Computed values

As measured, ZnSb2O6 (P42/mnm) has a volume of 11.19 Å³/atom (diffraction). AM05 predicts that ZnSb2O6 in P42/mnm has an average volume per atom of 11 Å^3/atom.